Simulation summary

| Formula | Symmetry | Case | measured | Method | Remark | Result |
|---|---|---|---|---|---|---|
| orthorhombic In3P2As | Imm2 | - | - | GFN1-xTB (tight binding) | - | elastic Debye temperature 231.5 K |
| tetragonal Zr2Zn | I4/mmm | Zn 2p level, reference: zinc, in space group 194 | - | DFT-r2SCAN | - | binding energy from the Fermi level 1021.18 eV; binding energy shift -0.62 eV; initial state part of the shift -0.36 eV; screening part of the shift -0.27 eV |
| PbHfO3 | R3m | - | PbHfO3 (Pbam): volume 14.12 Å³/atom (diffraction) | rSCAN | - | volume 14.4 Å³/atom |
| amorphous Si65La35 oxynitride with 8% N | - | - | - | DFT-r2SCAN | a learned potential made the glass | theoretical gap with tail states 4.067 eV |
| Fe5GaAl4 | P4/mmm | - | - | DFT (LDA) | - | density of states within about 0.2 eV of the Fermi level 1.113 states/eV per atom; spin polarisation near the Fermi level -65.84 %; largest spin moment on one atom 0.737 μB |
| double perovskite Sr2MgReO6 | - | - | - | DFT-r2SCAN | - | plasma frequency 1.75 eV; rms Fermi velocity 1.99 ×10⁵ m/s; resistivity times mean free path 34.9 ×10⁻¹⁶ Ω m²; lowest plasma frequency 1.73 eV; highest plasma frequency 1.78 eV; resistivity times mean free path along best axis 33.9 ×10⁻¹⁶ Ω m² |
| Ti5Rh4Pt | P4/mmm | - | - | DFT-r2SCAN | - | resistivity times mean free path along worst axis 18.8 ×10⁻¹⁶ Ω m² |
| Si–Mg–O–N glass (27 at.% Si, 17.2 at.% Mg, 25.1 at.% O and 30.7 at.% N) | - | - | - | DFT-r2SCAN | a learned potential made the glass | static dielectric constant 8.69 |